Calculated properties

Q: What does r²SCAN give for Sc4Ru3Au (P4/mmm, No. 123)?
A: The volume-normalised absorption cross-section of a small spherical particle in water over 400–700 nm is 17 μm²/μm³ and the volume-normalised absorption cross-section of a small spherical particle in water over 700–1350 nm is 6.2 μm²/μm³.

Experiment gives C5FeO5 (C2/c) a = 11.71, b = 6.8, c = 9.28 Å (X-ray diffraction, on the paper's own axes).
Task: estimate the HSE06+D3 result for C5FeO5 (C2/c, No. 15) ((001) plane strained biaxially by -1%).
Answer: unit cell dimension a 11.62 Å, b-axis lattice constant 6.677 Å, c-axis length 9.386 Å, mass density 1.877 g/cm³, average nearest-neighbor distance 1.202 Å and distance from iron to the closest atom in its first coordination shell 1.782 Å

Q: What does r²SCAN give for Rb2K3OsO6 (C2/m, No. 12)?
A: The antiferromagnetic ordering temperature is 31 K, the mean-field estimate of the ordering temperature is 44 K, the paramagnetic Curie–Weiss temperature is 6.1 K, the bandwidth of spin-wave excitations is 36 meV, the max. magnon speed is 11 km s⁻¹ and the minimum magnon velocity v_min is 4.3 km s⁻¹.

Task: estimate the r²SCAN result for CuAu2F8 (P21/c) (at 300 K).
Answer: phononic part of the thermal conductivity for heat flow along the crystallographic a axis 3.0 W/(m·K), κ_lat (b axis) 1.7 W/(m·K) and lattice thermal conductivity along [001] 1.9 W/(m·K)

Task: estimate the r²SCAN+U result for Bi2MgNiO6 (P21/c, No. 14).
Answer: calculated band-gap energy 0.0 eV

Task: estimate the r²SCAN result for CrMo2Mn6Si3 (C2/m, No. 12).
Answer: mass density 7.922 g/cm³, average nearest-neighbor distance 2.437 Å, unit cell dimension a 8.094 Å, b-axis lattice constant 5.628 Å, c-axis length 6.326 Å and lattice angle β of the conventional cell 106.9 degrees

Task: estimate the r²SCAN+rVV10 result for Tl2TbTmS4 (P2/m, No. 10).
Answer: energy separation between the two highest valence bands 0.84 eV

Q: What does PET-OMat-S (machine-learned potential) give for Fe3Ag3O4 (R-3m) (on the lattice of Ag3Au3O4) (remark: without LO-TO splitting)?
A: The highest optical phonon frequency at Γ is 532 cm^-1.